First-principles data

- Sr5Mg2Sb5F (Cmcm): HSE06 hybrid DFT calculated bandgap 0.15 eV
- MnCl6F2 (C2/m): HSE06 hybrid DFT calculated bandgap 0.00 eV
- Heusler Co2HfSn: r2SCAN meta-GGA calculated bandgap 0.00 eV
- rubidium thallium oxide (Rb3TlO3) (P21/c): HSE06 hybrid DFT calculated bandgap 2.84 eV
- cesium vanadium sulfide (CsVS2) (C2/c): r2SCAN+rVV10 calculated bandgap 0.39 eV
- HfGeO4 (Cmmm): DFT-LDA calculated bandgap 1.55 eV
- intermetallic Pt3Au2Cu (P-3m1), uniaxial strain ε = -1.5% along [1-100]: HSE06 hybrid DFT calculated bandgap 0.00 eV
- Ba2CdF6 (Immm): r2SCAN meta-GGA calculated bandgap 5.44 eV
- strontium iron oxide (SrFe12O19) (P63/mmc): r2SCANh calculated bandgap 2.16 eV; vs expt.: smallest direct gap = 1.7 eV
- LaCuOTe (P4/nmm), r²SCAN-relaxed geometry: HISS calculated bandgap 2.57 eV; vs expt.: band gap = 2.4 eV (indirect)
- cesium rubidium platinum carbide (CsRbPtC2) (P3m1): HISS+SOC calculated bandgap 1.89 eV
- BaTiO3 (P21/m): r2SCAN meta-GGA calculated bandgap 4.20 eV; vs expt.: BaTiO3 (P4mm): band gap = 3.05 eV (approximate value)
- Ca2Pt2Ge (Fdd2), (100) surface, 9.7 Å film: optB88-vdW calculated bandgap 0.00 eV
- Na2SiO3 (Cmc21): HSE06 hybrid DFT calculated bandgap 5.69 eV
- In2B2PSb3 (R3m): HSE06 hybrid DFT calculated bandgap 0.00 eV
- Fr4P2S6 (C2/m): r2SCAN+rVV10 calculated bandgap 3.02 eV
- potassium lead neptunium sulfide (K2PbNpS4) (P2/m): HSE06 hybrid DFT calculated bandgap 1.80 eV
- potassium sodium cadmium oxide (KNaCdO2) (C2/m): r2SCAN meta-GGA calculated bandgap 1.60 eV
- Ta3Fe3Co5Sn (Cm): DFT (PBEsol) calculated bandgap 0.00 eV
- indium gallium aluminum nitride (InGa4AlN6) (P3), uniaxial strain ε = -1.5% along [0001]: MVS calculated bandgap 2.54 eV
- thallium tungsten oxide (Tl2WO4) (P-3m1): DD-r2SCANH with spin-orbit coupling calculated bandgap 4.94 eV
- intermetallic ZrTiAu2Al2 (C2/m): HSE06 hybrid DFT calculated bandgap 0.00 eV
- magnesium mercury zinc telluride (Mg2HgZn2Te5) (R3m), shear strain of +2.25% between the [0001] and [11-20] directions: HSE06 hybrid DFT calculated bandgap 1.43 eV
- magnesium iron vanadium oxide (MgFeVO4) (P41): HSE06 hybrid DFT calculated bandgap 1.96 eV
- intermetallic Y2ZnIn (P4/mmm): HSE06 hybrid DFT calculated bandgap 0.00 eV
- TaNbIr6 (P-6m2), 1 + 1 superlattice: mBEEF calculated bandgap 0.00 eV
- SrNi4Al8 (I4/mmm): r2SCAN meta-GGA calculated bandgap 0.00 eV
- Pd3Au2Al (Cmmm), (010) surface, 18.6 Å film: OFR2 calculated bandgap 0.00 eV
- PtAg3, (010) film, about 8 Å thick ({110} on the underlying cubic axes): HSE06 hybrid DFT calculated bandgap 0.00 eV
- HgZn3Si21P3 (P-31m): HSE06 hybrid DFT calculated bandgap 0.83 eV
- rubidium mercury fluoride (Rb5Hg3F12) (P-62m): HSE06 hybrid DFT calculated bandgap 0.00 eV
- W2B (I4/mcm): HSE06 hybrid DFT calculated bandgap 0.00 eV; vs expt.: band gap = 0 eV (a metal, no gap)